Calculated properties

PET-OMAD-S (machine-learned potential) gives CuAu-ordered Al₀.₅Ga₀.₅As (space group No. 115) a mean linear thermal expansion coefficient at 300 K of 4.998 10⁻⁶/K, a mean Grüneisen parameter at 300 K of 0.591, a heat capacity at constant pressure at 300 K of 45.62 J/(mol K) and an entropy at 298.15 K of 61.96 J/(mol K).

PET-OMAD-S (machine-learned potential) gives rhombohedral YKO₂ (space group No. 166) an entropy at 298.15 K of 97.04 J/(mol K).

r2SCAN, harmonic gives TaOsSb (space group F-43m) (element: Sb) a ratio of the lowest phonon gap's upper edge to its lower (1 if there is no gap) by r2SCAN of 1, a zero-point energy by r2SCAN of 29.4 meV per atom, a vibrational entropy at 298 K by r2SCAN of 101.1 J/(mol K), a mean frequency of Sb's vibrations by r2SCAN of 170 cm⁻¹, a mean force constant of Sb by r2SCAN of 224 N/m and a root-mean-square displacement of Sb along one axis at 0 K by r2SCAN of 0.0303 Å.

PBEsol, quasi-harmonic to first order, at constant pressure, with the electrons' part, if any gives hexagonal Sn₃GaZr₅ (space group No. 193) a heat capacity at constant pressure at 300 K by PBEsol of 220.5 J/(mol K).

a learned potential, harmonic, on a structure that the potential relaxed and DFT didn't predicts that orthorhombic rhenium(V) oxide (Re₂O₅) (space group No. 65) has a ratio of the lowest phonon gap's upper edge to its lower (1 if there is no gap) by a learned potential of 1.08, a zero-point energy by a learned potential of 77.4 meV per atom and a vibrational entropy at 298 K by a learned potential of 114.1 J/(mol K).

a learned potential, harmonic, on a structure that the potential relaxed and DFT didn't gives tetragonal HgAg₂F₄ (space group No. 96) a ratio of the lowest phonon gap's upper edge to its lower (1 if there is no gap) by a learned potential of 1.17, a zero-point energy by a learned potential of 31.3 meV per atom and a vibrational entropy at 298 K by a learned potential of 270.2 J/(mol K).

PBEsol predicts that HfRuPdSi2 (space group I-4m2) has a lowest optical phonon at the zone centre (negative if imaginary) of 93.99 cm⁻¹, a mean linear thermal expansion coefficient at 300 K of 8.322 10⁻⁶/K, a mean Grüneisen parameter at 300 K of 2.054, a heat capacity at constant pressure at 300 K of 113.05 J/(mol K) and an entropy at 298.15 K of 148.00 J/(mol K).

PBEsol predicts that orthorhombic PtMo (space group No. 51) has a lowest optical phonon at the zone centre (negative if imaginary) of 97.39 cm⁻¹, a mean linear thermal expansion coefficient at 300 K of 6.528 10⁻⁶/K, a mean Grüneisen parameter at 300 K of 2.237, a heat capacity at constant pressure at 300 K of 48.70 J/(mol K) and an entropy at 298.15 K of 65.24 J/(mol K).

PBEsol, harmonic gives tetragonal Rh₂SrGe₂ (space group No. 139) (element: Ge) a ratio of the lowest phonon gap's upper edge to its lower (1 if there is no gap) by PBEsol of 1.25, a zero-point energy by PBEsol of 30.9 meV per atom, a vibrational entropy at 298 K by PBEsol of 166.5 J/(mol K), a mean frequency of Ge's vibrations by PBEsol of 188 cm⁻¹, a mean force constant of Ge by PBEsol of 169 N/m and a root-mean-square displacement of Ge along one axis at 0 K by PBEsol of 0.0387 Å.

PET-OMAD-S (machine-learned potential) predicts that δ′-niobium nitride (NbN) has a lowest optical phonon at the zone centre (negative if imaginary) of 184.9 cm⁻¹, a mean linear thermal expansion coefficient at 300 K of 5.780 10⁻⁶/K, a thermal expansion coefficient across the c axis at 300 K of 8.778 10⁻⁶/K, a thermal expansion coefficient along the c axis at 300 K of -0.217 10⁻⁶/K, a mean Grüneisen parameter at 300 K of 1.717 and a heat capacity at constant pressure at 300 K of 37.72 J/(mol K). Measurements on NbN (fcc, Fm-3m) find a linear thermal expansion coefficient of 10.1 10⁻⁶/K. Measurements on NbN (phase not stated) find a linear thermal expansion coefficient of 10.1 10⁻⁶/K (293 to 543 K) and a heat capacity of 38.99 J/(mol K) (298.15 K).

a learned potential, quasi-harmonic to first order, at constant pressure, on a structure that the potential relaxed and DFT didn't gives tetragonal In₅PdPr (space group No. 123) a heat capacity at constant pressure at 300 K by a learned potential of 175.0 J/(mol K).

a learned potential, quasi-harmonic to first order, at constant pressure, on a structure that the potential relaxed and DFT didn't predicts that triclinic PbSr₂K₂O₅ (space group No. 2) has a heat capacity at constant pressure at 300 K by a learned potential of 223 J/(mol K).

PET-OMAD, anharmonic (SCPH), at 300 K, on a structure that the potential relaxed and DFT didn't predicts that cubic ordered Mg₀.₅Zn₀.₅Ni₃N (space group No. 225) (temperature: 300) has a volume at 300 K by SCPH in a learned potential of 10.60 Å³ per atom and a vibrational entropy at 300 K by SCPH in a learned potential of 132.5 J/(mol K).

PBEsol gives hexagonal zinc sulfide (ZnS) a lowest optical phonon at the zone centre (negative if imaginary) of 69.06 cm⁻¹, a mean linear thermal expansion coefficient at 300 K of 6.463 10⁻⁶/K, a thermal expansion coefficient across the c axis at 300 K of 6.775 10⁻⁶/K, a thermal expansion coefficient along the c axis at 300 K of 5.840 10⁻⁶/K, a mean Grüneisen parameter at 300 K of 0.786 and a heat capacity at constant pressure at 300 K of 45.20 J/(mol K). When ZnS (P63mc) is measured, the linear thermal expansion coefficient is 6.2 10⁻⁶/K (wurtzite 2H, 298 K, average coefficient). When ZnS (F-43m) is measured, the heat capacity is 46 J/(mol K) (298.15 K, evaluated table of thermochemical data). When ZnS (phase not stated) is measured, the Grüneisen parameter is 0.63 (298 K).

PBEsol predicts that InBN2 (space group P-4m2) has a lowest optical phonon at the zone centre (negative if imaginary) of 242.7 cm⁻¹, a mean linear thermal expansion coefficient at 300 K of 5.589 10⁻⁶/K, a thermal expansion coefficient across the c axis at 300 K of 7.289 10⁻⁶/K, a thermal expansion coefficient along the c axis at 300 K of 2.189 10⁻⁶/K, a mean Grüneisen parameter at 300 K of 1.352 and a heat capacity at constant pressure at 300 K of 64.88 J/(mol K).

PET-OMAD-S (machine-learned potential) gives cubic ZnZr (space group No. 221) a mean linear thermal expansion coefficient at 300 K of 9.983 10⁻⁶/K, a mean Grüneisen parameter at 300 K of 1.495, a heat capacity at constant pressure at 300 K of 48.34 J/(mol K) and an entropy at 298.15 K of 72.76 J/(mol K).

PBEsol, quasi-harmonic to first order, at constant pressure gives orthorhombic IrOsPrB₂ (space group No. 43) a heat capacity at constant pressure at 300 K by PBEsol of 102.5 J/(mol K).

PBEsol gives rhombohedral YCsTe₂ (space group No. 166) an entropy at 298.15 K of 192.48 J/(mol K), a mean electronic relative permittivity of 6.907 and a long-wavelength refractive index (mean over directions) of 2.628.

PBEsol, harmonic gives cubic ZnIn2S4 (space group Fd-3m) a ratio of the lowest phonon gap's upper edge to its lower (1 if there is no gap) by PBEsol of 1.03, a zero-point energy by PBEsol of 35.7 meV per atom and a vibrational entropy at 298 K by PBEsol of 221.2 J/(mol K).

r2SCAN, harmonic, at constant volume gives cubic NiCaH₃ (space group No. 221) a harmonic heat capacity at 298 K by r2SCAN of 63.5 J/(mol K).

PET-OMAD-S (machine-learned potential) gives trigonal MgPb₂S₃ (space group No. 164) an entropy at 298.15 K of 230.16 J/(mol K).

self-consistent phonons (a learned potential corrected by r2SCAN, on DFT's structure as the potential relaxed it when warm) gives orthorhombic dicalcium stannide (Ca2Sn) a temperature from which it is stable by SCPH in a potential corrected to r2SCAN of 0.0 K, a static frequency of the softest mode that doubles the cell at 600 K by SCPH in a potential corrected to r2SCAN of 37 cm⁻¹, a static frequency of the lowest optical mode at Γ at 600 K by SCPH in a potential corrected to r2SCAN of 58 cm⁻¹, a lowest static frequency in the superlattice at 600 K by SCPH in a potential corrected to r2SCAN of 31 cm⁻¹, a vibrational entropy at 600 K by SCPH in a potential corrected to r2SCAN of 168.9 J/(mol K) and a vibrational free energy at 600 K by SCPH in a potential corrected to r2SCAN of -194.1 meV per atom.

PBEsol predicts that half-Heusler PtMgSb has a lowest optical phonon at the zone centre (negative if imaginary) of 136.6 cm⁻¹, a mean linear thermal expansion coefficient at 300 K of 11.37 10⁻⁶/K, a mean Grüneisen parameter at 300 K of 1.818, a heat capacity at constant pressure at 300 K of 73.05 J/(mol K) and an entropy at 298.15 K of 108.96 J/(mol K).

PET-MAD, harmonic (on a structure that the potential relaxed and DFT didn't) gives monoclinic Ni₆GeBi₃S₄ (space group No. 8) a ratio of the lowest phonon gap's upper edge to its lower (1 if there is no gap) by a learned potential of 1.06, a zero-point energy by a learned potential of 30.7 meV per atom, a vibrational entropy at 298 K by a learned potential of 525 J/(mol K) and a harmonic heat capacity at 298 K by a learned potential of 325 J/(mol K).

PBEsol predicts that AlB2-type VB2 (space group P6/mmm) has a lowest optical phonon at the zone centre (negative if imaginary) of 485.1 cm⁻¹, a mean linear thermal expansion coefficient at 300 K of 5.377 10⁻⁶/K, a thermal expansion coefficient across the c axis at 300 K of 3.418 10⁻⁶/K, a thermal expansion coefficient along the c axis at 300 K of 9.293 10⁻⁶/K, a mean Grüneisen parameter at 300 K of 1.465 and a heat capacity at constant pressure at 300 K of 45.57 J/(mol K). Experimentally, VB2 (P6/mmm) has a linear thermal expansion coefficient of 7.6 10⁻⁶/K, a linear thermal expansion coefficient of 4.7 10⁻⁶/K (in the basal plane, 300 K, high-temperature X-ray powder diffraction), a linear thermal expansion coefficient of 7.5 10⁻⁶/K (AlB2 type) and a heat capacity of 48.6 J/(mol K) (hexagonal).

PET-OMAD-S (machine-learned potential) predicts that half-Heusler TiNiGe (space group F-43m) has a lowest optical phonon at the zone centre (negative if imaginary) of 241.3 cm⁻¹, a mean linear thermal expansion coefficient at 300 K of 8.690 10⁻⁶/K, a mean Grüneisen parameter at 300 K of 1.494, a heat capacity at constant pressure at 300 K of 68.67 J/(mol K) and an entropy at 298.15 K of 78.54 J/(mol K).

a learned potential, harmonic, at constant volume, on a structure that the potential relaxed and DFT didn't predicts that orthorhombic dicalcium silicate (Ca₂SiO₄) (space group No. 33) has a harmonic heat capacity at 298 K by a learned potential of 125.3 J/(mol K). In the lab, Ca2SiO4 (phase not stated) shows a heat capacity of 128.8 J/(mol K) (single crystal, 298 K).

r2SCAN, harmonic gives rhombohedral Ca₃NaSbO₆ (space group No. 167) (element: Sb) a ratio of the lowest phonon gap's upper edge to its lower (1 if there is no gap) by r2SCAN of 1.06, a zero-point energy by r2SCAN of 59.9 meV per atom, a vibrational entropy at 298 K by r2SCAN of 222 J/(mol K), a mean frequency of Sb's vibrations by r2SCAN of 249 cm⁻¹, a mean force constant of Sb by r2SCAN of 633 N/m and a root-mean-square displacement of Sb along one axis at 0 K by r2SCAN of 0.0287 Å.

r2SCAN+rVV10, harmonic gives tetragonal PdFr₂Br₄ (space group No. 123) a ratio of the lowest phonon gap's upper edge to its lower (1 if there is no gap) by r2SCAN of 1.41, a zero-point energy by r2SCAN of 17.1 meV per atom and a vibrational entropy at 298 K by r2SCAN of 362.6 J/(mol K).

PET-OMAD-S (machine-learned potential) gives cubic molybdenum (Mo) (space group No. 229) (at a pressure of 2.5 GPa) a mean linear thermal expansion coefficient at 300 K of 5.304 10⁻⁶/K, a mean Grüneisen parameter at 300 K of 1.684, a heat capacity at constant pressure at 300 K of 23.38 J/(mol K) and an entropy at 298.15 K of 28.62 J/(mol K). In the lab, Mo (Im-3m) at ambient pressure shows a linear thermal expansion coefficient of 4.9 10⁻⁶/K (fiber), a Grüneisen parameter of 1.63 (298 K, heat capacity taken from Debye model, expansion and bulk modulus), a heat capacity of 24.1 J/(mol K) (298.15 K, evaluated compilation) and a standard entropy of 6.83 cal/(mol K) (298 K, low-temperature calorimetry).

PBEsol gives anatase hafnium oxide (HfO2) a lowest optical phonon at the zone centre (negative if imaginary) of 117.5 cm⁻¹, a heat capacity at constant pressure at 300 K of 57.27 J/(mol K) and an entropy at 298.15 K of 61.44 J/(mol K). In the lab, HfO2 (phase not stated) shows a heat capacity of 60.3 J/(mol K) (298 K) and a standard entropy of 59.3 J/(mol K) (298 K).

PET-OMAD-S (machine-learned potential) predicts that trigonal Ga₃Pt₂ (space group No. 164) has a lowest optical phonon at the zone centre (negative if imaginary) of 84.76 cm⁻¹, a mean linear thermal expansion coefficient at 300 K of 12.35 10⁻⁶/K, a mean Grüneisen parameter at 300 K of 2.079, a heat capacity at constant pressure at 300 K of 122.90 J/(mol K) and an entropy at 298.15 K of 199.95 J/(mol K).